DFT results

At the G0W0@HSE06 with spin-orbit coupling level, Bi2Pb2Te2Se3 (P-3m1, trigonal) (start: HSE06) shows a classification margin from one-shot GW of 0.24 eV and a signed inversion gap at the G0W0 level (negative when bands are inverted) of -0.24 eV.

At the r²SCAN with HSE06 band edges level, a selenium vacancy defect in ZnCu2SiSe2S2 (C2, monoclinic) (growth conditions giving the lowest defect formation energy) shows a defect formation energy E^f for a mid-gap Fermi level of 2.26 eV.

At the r²SCAN level, Pt9NiTa2 (P4/mmm, tetragonal) shows a theoretical fundamental gap including spin–orbit effects of 0.00 eV.

At the r²SCAN level, IST (In3SbTe2) (Immm, orthorhombic) shows an intraband plasma frequency Ωp of 5.7 eV, a r.m.s. band velocity at the Fermi level of 1.15 ×10⁶ m/s, a spin-summed density of states at the Fermi energy of 0.28 per eV per atom, an electron-phonon coupling strength of 0.44, a transport electron-phonon coupling constant of 0.49 and a phonon energy ħω where cumulative λtr(ω) reaches λtr/2 of 10 meV.

Experiment gives V2MgO4 (tetragonally distorted spinel, I-4m2) an ordered moment of 0.47 μB (for V, neutron diffraction). At the HSE level, V2MgO4 (I41/a, tetragonal) shows a magnitude of the largest V magnetic moment within atomic spheres of 1.52 μ_B.

According to r²SCAN, Al4Ni15V (R-3m, rhombohedral) has a modulus of rigidity of 106 GPa and a tensile modulus of 273 GPa.

According to HSE06 with r²SCAN's spin-orbit shift, the CaI2/MoTe2 vdW heterojunction has a theoretical Eg(MoTe2) of 1.37 eV and a theoretical Eg(CaI2) of 4.65 eV.

At the PBEsol+DMFT at 600 K with U = 4.2 eV and a fixed double counting level, Ni3Hf (Pm-3m, cubic) (u: 4.2, double counting: fixed, bands: pbesol, kelvin: 600) shows a DMFT magnetic-ion character of the band-edge states (lesser of the two edge values, 0 if there is no gap or a broad band defines it) of 0.00 %.

At the r²SCAN+rVV10 level, AuSbCl6 (P-1, triclinic) shows an E_above_hull of 40 meV/atom, a crystal binding energy relative to isolated atoms of 2.55 eV atom⁻¹, a ρ_calc of 4.11 g/cc and a formation energy with SOC of -0.725 eV atom⁻¹.

According to r²SCAN with HSE06 band edges, O vacancy in BaLa2In2O7 (P42/mnm) (site 8j at 0.31 0.31 0.29) (remark: further charges may be stable) has a (2+/+) thermodynamic transition level above the valence band edge of 2.79 eV, a (2+/+) thermodynamic transition level below the conduction band edge of 1.29 eV, a (+/0) thermodynamic transition level above the valence band edge of 3.30 eV and a (+/0) thermodynamic transition level below the conduction band edge of 0.78 eV.

At the r²SCAN level, ZnNi3Sr2Ge4 (P-4m2, tetragonal) shows a DOS within ~0.2 eV of EF of 0.445 states/eV per atom.

According to r²SCAN, Zr substituting for Bi in NiPtBi2O8 (P2/m) (1 in 4) has a unit cell dimension a of 4.639 Å, a b of 6.574 Å, a lattice parameter c of 4.673 Å, a ⟨d⟩ from the doped site to its 6 NNs of 2.097 Å and a per-atom volume change ΔV/V0 of -1.698 %.